DFT results

HSE06 hybrid DFT predicts that Sn3AuN in No. 221 has a V/N of 20 A^3/atom.

r²SCAN+U predicts that SrMnP2O7 in P21/c has a V/N of 13 A^3/atom.

DFT-LDA gives Cd2HgS3 in P63mc a V/N of 25 A^3/atom.

r2SCAN meta-GGA gives Ag2InAsS4 in No. 1 a V/N of 21 A^3/atom.

rev-vdW-DF2 predicts that LuHI2 in No. 194 has a V/N of 25 A^3/atom.

revPBE+D3 predicts that trippkeite (CuAs2O4) has a V/N of 15 A^3/atom. As measured, it has a volume of 14.69 Å³/atom (diffraction).

r2SCAN meta-GGA predicts that Li2GaBO4 in No. 82 has a V/N of 9 A^3/atom.

r2SCAN meta-GGA predicts that KBF4 in No. 198 has a V/N of 14 A^3/atom. Experiment gives KBF4 (Pnma) a volume of 11.61 Å³/atom (diffraction).

r2SCAN meta-GGA gives CaAuIn in No. 187 a V/N of 24 A^3/atom. When CaAuIn (Pnma) is measured, the volume is 23.72 Å³/atom (diffraction).

r²SCAN+U+rVV10 gives K2CrBr6 in Fm-3m a V/N of 29 A^3/atom.

r2SCAN meta-GGA gives BaZnSnSe4 in No. 58 a V/N of 31 A^3/atom.

r²SCAN+D3(BJ) predicts that Li2BiSbSe4 in P2/m has a V/N of 23 A^3/atom.

r²SCAN+rVV10 predicts that Mg3SbP in No. 18 has a V/N of 25 A^3/atom.

r2SCAN meta-GGA predicts that Ti3Pd5 in No. 72 has a V/N of 15 A^3/atom.

r2SCAN meta-GGA predicts that Pd3CuAu4 in C2/m has a V/N of 16 A^3/atom.

MACE-MPA-0 (machine-learned potential) gives ordered Ba0.5Sr0.5CaOTe in No. 156 a V/N of 30 A^3/atom.

r2SCAN meta-GGA gives CdTa3S6 in No. 182 a V/N of 20 A^3/atom.

r²SCAN+rVV10 gives sylvanite (AgAuTe4) a V/N of 28 A^3/atom. In experiments on AgAuTe4 (P2/c), the volume is 27.76 Å³/atom (diffraction).

PET-MAD-S 1.6 (machine-learned potential) predicts that In2Cu in No. 164 has a V/N of 21 A^3/atom.

r2SCAN meta-GGA gives Ta2O5 in No. 12 (at 6 GPa) a V/N of 13 A^3/atom. When Ta2O5 (Pmmm) at ambient pressure is measured, the volume is 12.73 Å³/atom (diffraction).

r2SCAN meta-GGA predicts that γ-LiAlO2 has a V/N of 10 A^3/atom. Experimentally, it has a volume of 10.52 Å³/atom (diffraction).

PET-MAD-S 1.6 (machine-learned potential) gives KBrF6 in No. 166 a V/N of 15 A^3/atom.

HSE06 hybrid DFT predicts that Si2CN4 in Aea2 (-4.5% biaxial strain in the (010) plane) has a V/N of 12 A^3/atom.

r²SCAN+U+rVV10 predicts that Na3In3VCl8 in No. 166 has a V/N of 27 A^3/atom.

r2SCAN meta-GGA gives CsSnBO3 in No. 198 a V/N of 21 A^3/atom.

r2SCAN meta-GGA predicts that CrSi in No. 109 has a V/N of 13 A^3/atom. Experiment gives CrSi (P213) a volume of 12.33 Å³/atom (diffraction).

MACE-MPA-0 (machine-learned potential) gives KRb2Ag3O6 in P2/m a V/N of 18 A^3/atom.

DFT (PBEsol) predicts that ordered In0.25Ga0.75P0.5Sb0.5 in No. 156 (-1.5% biaxial strain in the (0001) plane) has a V/N of 25 A^3/atom.

r2SCAN meta-GGA gives Sr2Pd3In in No. 166 a V/N of 22 A^3/atom.

r2SCAN meta-GGA predicts that Hf2RhPt in No. 26 has a V/N of 18 A^3/atom.

r²SCAN+U predicts that Na2Mn(SO4)2 in No. 15 has a V/N of 12 A^3/atom.

r²SCAN+rVV10 predicts that CaCeBr6 in No. 12 has a V/N of 34 A^3/atom.